Simulation summary

formula & symmetry & case & method & volume per atom [Å^3/atom] & observed \\
\hline
KAg₂PSe₄ & I-42m & - & r²SCAN+rVV10 & 25.3 & - \\
BaZn₂Bi₂ & I4/mmm & - & MACE-MPA-0 (machine-learned potential) & 29.1 & - \\
CuBe₂GaTe₄ & I-42m & - & HSE06+D3 & 23.7 & - \\
ScCa₂BiO₆ & R3 & - & SevenNet-0 (machine-learned potential) & 13.8 & - \\
Ni₂Te₃ & R-3c & - & DFT (r2SCAN) & 21.6 & - \\
CdZnTe₂ & R3m & - & DFT (r2SCAN) & 31.8 & - \\
Cd₂Zn₂STe₃ & P3m1 & - & PET-OMAD-S (machine-learned potential) & 28.7 & - \\
C₁₆H₂₂N₈O & C2 & - & r²SCAN+rVV10 & 9.1 & volume = 9.67 Å³/atom (120 K, diffraction) \\
RbK₃Na₂As₂ & P3m1 & uniaxially strained by -3% along [11-20] & hybrid DFT (HSE06) & 33.2 & - \\
InAl₅P₂As₄ & P3m1 & at 2 gigapascals & hybrid DFT (HSE06) & 22.3 & - \\
C₅H₆N₄O & P2₁/c & - & r²SCAN+rVV10 & 8.8 & volume = 9.53 Å³/atom (120 K, diffraction) \\
Nb₁₂Ga₃Si & Pmmm & - & DFT (r2SCAN) & 17.0 & - \\
Pd₂Au₅AgHg & P-1 & P-1 atomic arrangement with 100% mixed pairs & DFT (r2SCAN) & 17.3 & - \\
Hg₃In₂S₆ & R3 & - & r²SCAN+rVV10 & 25.7 & - \\
Sr16Ca7AlVW7O48 & P1 & - & r²SCANh & 13.5 & - \\
LaCu₃Se₃ & P-31m & - & hybrid DFT (HSE06) & 21.6 & - \\
Fr2Li2GeO4 & P-1 & - & DFT (r2SCAN) & 17.7 & - \\
Ba₀.₂₁₄Sr₁.₇₈₆In₂O₅ & Ima2 & configurationally random alloy & DFT (r2SCAN) & 15.8 & - \\
MgAl6O10 & Cm & - & DFT (r2SCAN) & 9.3 & - \\
cesium phosphate (Cs₃PO₄) & Pnma & - & DFT (r2SCAN) & 22.1 & - \\
YSH & P-6m2 & - & AM05 & 14.6 & - \\
Sc₄SbS₂ & Cmcm & under biaxial strain of -3% in the (001) plane & HISS & 19.5 & - \\
CuSnBi & P63mc & at 2 GPa & WC & 23.2 & - \\
Na₃VO₂(HIO₆)·5H₂O & P-1 & - & r²SCAN+rVV10 & 9.6 & - \\
Ti3TaN & Pm-3m & - & hybrid DFT (HSE06) & 14.3 & - \\
HgZn₃S₄ & P-43m & ordered variant in P-43m & hybrid DFT (HSE06) & 21.3 & - \\
BaCaAl₄Se₄Te₄ & C222 & uniaxially strained by +0.75% along [010] & PET-OMAD-S (machine-learned potential) & 29.8 & - \\
CuAu-ordered GaAlAs₂ & P-4m2 & - & hybrid DFT (HSE06) & 22.9 & - \\
Sr₂Pd & Pnma & - & DFT-PBEsol & 31.2 & - \\
RbCa₂NpBr₈ & P2/m & - & r²SCAN+U & 36.6 & - \\
L12 Pt₃Pb & Pm-3m & - & hybrid DFT (HSE06) & 17.0 & volume = 16.71 Å³/atom (diffraction) \\
Gd₃ZrO & P-4m2 & - & DFT-PBEsol & 22.1 & - \\